HSE06, with r2SCAN's spin-orbit correction run on Na2PtS2 (Cmc2_1, No. 36) finished: computed band gap Eg in the photovoltaic cell = 2.29 eV
HSE06 hybrid DFT run on CaLa2SnO6 (R-3) finished: computed minimum direct energy gap = 6.16 eV, D_calc = 6.10 g/cm³, formation energy with respect to competing phases = 33 meV atom⁻¹
r2SCANh run on ScAg2 (I4/mmm, No. 139) finished: atomic volume = 18.5 Å³ per atom
r2SCAN meta-GGA run on Sr4Sn3O10 (I4/mmm, No. 139) finished: ε∞ = 3.77, ionic part of the relative permittivity = 24.2, n = 1.94, double refraction = 0.006, sub-bandgap reflectance = 0.102, αel = 27.2 Å³ per formula unit
DFT (PBEsol) run on 2H delafossite AgAlO2 finished: atomic volume = 11.0 Å³ per atom; vs measured: volume = 11.09 Å³/atom (diffraction)
r2SCAN meta-GGA run on La7B (Pmm2, No. 25) finished: D_calc = 5.86 g/cm³, crystal binding energy relative to isolated atoms = 4.29 eV atom⁻¹, D(EF) = 0.91 per eV per atom
r2SCAN meta-GGA run on LiCo2Ge (Fm-3m) finished: volume-normalised absorption cross-section of a small spherical particle in water over 400–700 nm = 21 μm²/μm³, volume-normalised absorption cross-section of a small spherical particle in water over 700–1350 nm = 5.7 μm²/μm³
DFT-LDA run on B2 NiAl (Pm-3m, No. 221), -1% uniaxial deformation along [110] finished: lowest optical-branch frequency at the BZ center (negative for an imaginary mode) = 304.4 cm^-1
r2SCAN+D3(BJ) run on TaSnSSe3 (Pm, No. 6), nanosheet, 1L finished: cleavage energy = 0.34 J m⁻²
r2SCAN+rVV10 run on Sr2SnSe3 (C2/c, No. 15) finished: G-modulus = 25.4 GPa, E-modulus = 63.8 GPa, Poisson's ratio σ = 0.26, D_calc = 4.96 g/cm³, bulk modulus B = 43.9 GPa, A^U = 1.7
r2SCAN meta-GGA run on Al7P4Sb3 (R3m, No. 160) finished: ΔHf = -0.45 eV atom⁻¹
HSE06 hybrid DFT run on RhSF (P3m1, No. 156), F-on-S antisite defect (remark: further charges may be stable) finished: transition level (+1/−1) above Ev = 1.11 eV, transition level (+1/−1) below Ec = 0.93 eV
dielectric-dependent PBE0 run on amorphous Y2O3 on monolayer MoS2 (remark: a learned potential made the glass; this method failed its lab check) finished: computed Eg,ins = 5.464 eV
r2SCAN meta-GGA run on NaRuO2 (C2/m, No. 12) finished: volume-normalised absorption cross-section of a small spherical particle in water over 400–700 nm = 5.3 μm²/μm³, volume-normalised absorption cross-section of a small spherical particle in water over 700–1350 nm = 11 μm²/μm³
r2SCAN meta-GGA run on BaPdO(AsO4) (C2/c, No. 15) finished: elastic stiffness constant C46 = -6.6 GPa
the study of doping limits (r2SCAN+rVV10, against HSE06's band edges) run on MgGeSb2 (I-42d, No. 122) finished: n-type doping limit below the conduction band minimum = 0.133 eV, p-type pinning energy relative to the VBM = -0.10 eV
HSE06 hybrid DFT run on CaLa2Se4 (100) surface (I-42d, No. 122), top layer a half-occupied layer of Se, then La, 2 Se and 2 La, from the bulk band edges finished: VBM depth below vacuum = 5.25 eV
r2SCAN meta-GGA run on Hf2ZrPd4Sb4 (I-42m) finished: cv at 298 K = 0.193 kJ/(kg K)
r2SCAN meta-GGA run on Hf3TaGa2 (Fmm2) finished: CIE 1976 lightness = 74, CIELAB a* (+ red, − green) = 4, b* value = -1, CIE 1976 a,b chroma = 4
r2SCAN meta-GGA run on Sr3(BO3)P (P6_3/mmc, No. 194) finished: highest lattice vibrational frequency = 1312 cm^-1, highest zone-centre LO frequency = 1300 cm^-1, phonon band centre = 355 cm^-1, ΘD from the first moment of the phonon DOS = 682 K, largest phonon DOS gap = 297 cm^-1, zero-point energy (ZPE) = 66.1 meV atom⁻¹
r2SCAN+rVV10 run on Ag3Br2Cl (P3m1, No. 156) finished: E_above_hull = 84 meV atom⁻¹, crystal binding energy relative to isolated atoms = 2.73 eV atom⁻¹, D_calc = 5.05 g/cm³
r2SCAN meta-GGA run on LaVO4 (P4/nbm, No. 125), T = 600 K finished: κL,a = 3.3 W/(m·K), κ_lat (b axis) = 3.3 W/(m·K), c-axis lattice thermal conductivity = 3.5 W/(m·K)
r2SCAN meta-GGA run on Pd4Pt3Cu2 (C2/m, No. 12) finished: palladium 4d occupation number per atom = 9.3, occupied Pd 4d band center relative to the Fermi level = -2.79 eV, platinum 5d occupation number per atom = 9.0, occupied Pt 5d band center relative to the Fermi level = -3.10 eV, copper 3d occupation number per atom = 9.7, occupied Cu 3d band center relative to the Fermi level = -2.18 eV
r2SCAN meta-GGA run on CaRu2GeP (I4mm, No. 107) finished: elastic stiffness constant C11 = 247 GPa, elastic stiffness constant C12 = 97.0 GPa, elastic stiffness constant C13 = 72.6 GPa, elastic stiffness constant C33 = 147 GPa, elastic stiffness constant C44 = 63.9 GPa, elastic stiffness constant C66 = 117 GPa
r2SCAN+rVV10 with HSE06 band edges run on Hf(0001) on Sn-ended SrSnO3(010) (orthorhombic perovskite structure) (remark: the interface didn't stay intact) finished: barrier height ΦBn = -0.10 eV
r2SCAN meta-GGA run on LaCuGa2 (Cmcm) finished: La-5d N(EF) per eV per La atom = 0.51, La-4f N(EF) per eV per La atom = 0.057, Cu-3d N(EF) per eV per Cu atom = 0.10, Ga-4s N(EF) per eV per Ga atom = 0.031, Ga-4p N(EF) per eV per Ga atom = 0.23
HSE06 hybrid DFT run on BaAg2SnS2Se2 (C2, No. 5), ε_biax = -1% in the (001) plane (remark: without LO-TO splitting) finished: highest Γ-point phonon frequency = 346 cm^-1
r2SCAN meta-GGA run on MgRhAl4 (Pmma) finished: ΔHf = -0.46 eV atom⁻¹
r2SCAN meta-GGA run on Li3PS4 (I-42m) finished: lowest optical-branch frequency at the BZ center (negative for an imaginary mode) = 103.8 cm^-1, mean electronic dielectric constant ε∞ = 3.917, long-wavelength index of refraction (isotropic average) = 1.979, birefringence Δn (ne − no) = 0.043
r2SCAN meta-GGA run on ZnBeSe2 (Pmn2_1, No. 31) finished: ε(0) = 8.6
r2SCAN+rVV10 with HSE06 band edges run on SiO2(001) (I-42d) with a LaP(100) overlayer finished: VBO (LaP relative to SiO2) = 4.31 eV, CBO (LaP relative to SiO2) = -3.44 eV
HSE06 hybrid DFT run on HfWTi2Si4 (Pm, No. 6), same cell size and shape as HfZrTi2Si4 finished: electronic DOS in a window of about ±0.2 eV centered on the Fermi energy = 0.390 states/eV per atom